We ran r²SCAN on Rh2Ca8Ge [Cm, #8] and found that its zz component of the Rh electric-field-gradient tensor in its principal axis system is -4.16 ×10²¹ V/m², its asymmetry parameter η of the Rh EFG tensor is 0.58, its zz component of the Ge electric-field-gradient tensor in its principal axis system is 9.76 ×10²¹ V/m², its asymmetry parameter η of the Ge EFG tensor is 0.41, its unsigned quadrupole coupling constant (QCC) of Ge is 46.2 MHz and its highest ν_NQR(Ge) is 7.60 MHz.
When Sc4Sb2AsTe [P2/m, #10] is calculated with r²SCAN, the average Bader charge of Sc is 1.60 e, the average Bader charge of Sb is -1.61 e, the average Bader charge of As is -1.80 e and the average Bader charge of Te is -1.37 e.
When Na2H4GaO4Cl [P4/nmm, #129] is calculated with GGA-PBEsol, the lowest zone-center optical phonon frequency (negative if imaginary) is 70.27 cm⁻¹, the average ε_∞ is 2.517, the zero-frequency electronic refractive index (directional average) is 1.587 and the extraordinary minus ordinary refractive index is -0.022.
We ran r²SCAN on O migration by the vacancy mechanism in Si (diamond-cubic, on Si's site, paired with a vacancy of Si, charge -2) (remark: In HSE06 the form with 2 unpaired electrons is 0.09 eV lower, and its own barrier is 1.96 eV; this method missed its lab check) and found that its E_mig for diffusion in three dimensions is 1.68 eV.
We ran r²SCAN on HgBaO2 [R-3m, #166] (at 300 K) and found that its phonon thermal conductivity in the a direction inside one 100 nm grain is 3.4 W/(m K), its κ_L ∥ b (within one 100 nm grain) is 3.4 W/(m K) and its c-axis κ_ph within one 100 nm crystallite is 5.9 W/(m K).
When Pd5PtAg4 [P4/mmm] is calculated with r²SCAN, the elastic constant C11 is 236 GPa, the elastic constant C12 is 90.1 GPa, the elastic constant C13 is 133 GPa, the elastic constant C33 is 190 GPa, the elastic constant C44 is 69.2 GPa and the elastic constant C66 is 27.9 GPa.
When the (100) mawsonite SnFe2Cu6S8 surface (Cu2S2 termination above CuFe2S2, from the bulk band edges) is calculated with HSE, the surface EA is 5.32 eV.
When Ag3BaF6 [Cmmm, #65] is calculated with r²SCAN, the T_N is 15 K, the mean-field critical temperature is 20 K, the Weiss temperature θ_W is -0.66 K, the bandwidth of spin-wave excitations is 16 meV, the maximum magnon propagation speed is 5.7 km s⁻¹ and the slowest magnon speed is 2.8 km s⁻¹.
We ran HSE on CoLaSeO6 [P312, #149] and found that its optical dielectric constant is 4.16, its RI is 2.04, its birefringence δ is 0.148, its sub-bandgap reflectance is 0.117 and its electronic dipole polarizability is 13.3 Å³ per formula unit.
We ran r²SCAN on TiZrSi [P4/nmm, #129] and found that its 4d-projected local density of states at the Fermi level per eV per zirconium atom is 0.61, its 3d-projected local density of states at the Fermi level per eV per titanium atom is 0.60 and its 3p-projected local density of states at the Fermi level per eV per silicon atom is 0.11.
When V2P4S13 [P-1, #2] is calculated with HSE, the calculated smallest direct gap is 2.38 eV.
We ran r²SCAN on BaPr2CoS5 [I4/mcm] (at 600 K) and found that its upper cut-off frequency enclosing 50% of the integrated spectral thermal conductivity κ(ω) for 100 nm grains is 46 cm⁻¹ and its upper cut-off frequency enclosing 90% of the integrated spectral thermal conductivity κ(ω) for 100 nm grains is 152 cm⁻¹.
When HfPtNiO6 [P42nm, #102] is calculated with r²SCAN+U, the Ni-site μ_spin magnitude (incl. SOC) is 1.57 μ_B and the Pt-site μ_spin magnitude (incl. SOC) is 0.36 μ_B.
We ran r²SCAN on AuBiO3 [Pbcm, #57] and found that its G-modulus is 35.8 GPa, its Young's modulus is 94.7 GPa, its Poisson coefficient is 0.32, its density ρ is 10.2 g cm⁻³, its bulk modulus is 78.0 GPa and its universal anisotropy index A^U is 1.4.
We ran AM05 on Sc2Y2O [P4/mmm, #123] and found that its lowest zone-center optical phonon frequency (negative if imaginary) is 129.1 cm⁻¹.
In the lab, InS (Pnnm) shows a highest zone-centre phonon of 317.6 cm⁻¹ (single crystal, 300 K, Raman scattering). When InS [R3m, #160] is calculated with r²SCAN+rVV10 (remark: without LO-TO splitting), the highest-frequency Γ mode without LO–TO splitting is 296 cm⁻¹.
When In8Ag4Sr [I4/mmm, #139] is calculated with r²SCAN, the average Bader volume of Sr is 20.9 Å^3, the average Bader volume of Ag is 21.1 Å^3 and the average Bader volume of In is 24.3 Å^3.
We ran r²SCAN + spin-orbit coupling on electrons in Li4MoO5 [P-1] and found that its thermopower at 300 K for a doping level of 1e+18 cm⁻³ is -730 uV/K, its thermopower at 300 K for a doping level of 1e+19 cm⁻³ is -532 uV/K, its thermopower at 300 K for a doping level of 1e+20 cm⁻³ is -334 uV/K and its thermopower at 300 K for a doping level of 1e+21 cm⁻³ is -145 uV/K.
When Ti2Ca2BaH14 [I4/mmm, #139] is calculated with r²SCAN, the valence-band separation E_v1 − E_v2 is 0.74 eV.
We ran r²SCAN-L on Hf substituting for U in UNi4Zn [F-43m] (1 in 4) and found that its DOS near E_F (about ±0.4 eV) is 1.110 states/eV per atom.
We ran r²SCAN on SnPdSc4O [Cmcm, #63] and found that its number of 3d electrons per scandium atom in filled states is 1.8, its mean energy of the filled scandium 3d states measured from the Fermi level is -1.98 eV, its number of 4d electrons per palladium atom in filled states is 9.3, its mean energy of the filled palladium 4d states measured from the Fermi level is -3.34 eV, its number of 5s electrons per tin atom in filled states is 1.4 and its mean energy of the filled tin 5s states measured from the Fermi level is -7.95 eV.
We ran r²SCAN on Am6HfO12 [R-3] and found that its number of 2p electrons per oxygen atom in filled states is 4.7 and its mean energy of the filled oxygen 2p states measured from the Fermi level is -3.94 eV.
When In2AgPSe2 [I-4m2, #119] (+1% biaxial strain in the (001) plane, other dimensions held) is calculated with HSE, the average nearest-neighbor distance ⟨d_NN⟩ is 2.610 angstrom, the minimum first-shell coordination distance d_min of P is 2.572 angstrom and the distance from phosphorus to the furthest atom in its first coordination sphere is 2.572 angstrom.
We ran GGA-PBEsol on Cu2CaSiSe3Te [Ama2, #40] and found that its formation energy per atom is -0.58 eV/atom.